Calculated properties

According to LAK, NaLiPb2S3 in Cm, No. 8 (remark: doubtful: it includes the strain energy of another functional's geometry) has a formation energy of -1.03 eV per atom.
According to DFT-r2SCAN, Ba5TaN5 in Pbcm, No. 57 has an average QTAIM charge of Ba of 1.33 e, an average QTAIM charge of Ta of 2.28 e and an average QTAIM charge of N of -1.78 e.
At the BEEF-vdW level, Sr2CuO3 in Immm, No. 71 shows a cell volume per atom of 15.2 Å^3/atom. In experiments on it, the volume is 14.54 Å³/atom (diffraction).
At the DFT-r2SCAN level, Hf3ZrTi2Au3Cu3 in Cmm2, No. 35 (-1.2% uniaxial strain along [001]) shows a lowest Γ-point phonon frequency excluding acoustic modes (imaginary reported as negative) of 52.72 1/cm.
According to r2SCAN shifted to the HSE06 gap, CuAl2O4 in I41/amd, No. 141 has a direct absorption onset at α = 1 μm⁻¹ of 3.17 eV, a calculated absorption threshold measured from the band-gap energy of 0.11 eV, a direct absorption onset at α = 10 μm⁻¹ of 3.21 eV, a linear absorption coefficient (direct transitions, 589 nm) of 0.00 per μm and an ideal solar conversion efficiency of a 0.5 micron thick PV cell without phonon-assisted absorption of 2.9 %.
At the DFT-r2SCAN level, RhCuAg in P4/nmm, No. 129 shows a zz component of the Rh electric-field-gradient tensor in its principal axis system of -1.83 ×10²¹ V/m², a Rh quadrupolar asymmetry parameter ηQ of 0.00, a zz component of the Cu electric-field-gradient tensor in its principal axis system of 0.26 ×10²¹ V/m², a Cu quadrupolar asymmetry parameter ηQ of 0.00, an absolute value of the nuclear quadrupole coupling constant of copper of 1.37 MHz and a highest pure quadrupole resonance frequency of copper of 0.686 MHz.
At the DFT-r2SCAN level, U2PN2 in P-3m1 shows a calculated band gap Eg of 0.00 eV.
According to DFT-r2SCAN, HgCd7Te8 in F-43m has a fixed-lattice el-ph contribution to dE_g/dT at 300 K of -0.17 meV/K, a constant-volume zero-point band-gap renormalisation of -34 meV and an electron-phonon renormalization of the band gap at 300 K (fixed lattice) of -75 meV.
According to r2SCAN+rVV10, SbAs3Se6 in P21/m, No. 11 has a cell volume per atom of 25.7 Å^3/atom.
According to DFT-r2SCAN, Tb5O4(SeO3)2Cl3 in C2/m, No. 12 has a centroid of the Tb-projected phonon DOS of 136 1/cm, a centroid of the Se-projected phonon DOS of 265 1/cm, a centroid of the Cl-projected phonon DOS of 148 1/cm and a centroid of the O-projected phonon DOS of 430 1/cm.
According to AM05, LiZnNO4 in I-4 has a lowest Γ-point phonon frequency excluding acoustic modes (imaginary reported as negative) of 115.8 1/cm.
At the r2SCAN+rVV10 level, Ag3CuCl4 in I-42m, No. 121 shows a CBM effective mass of 0.29 m_0.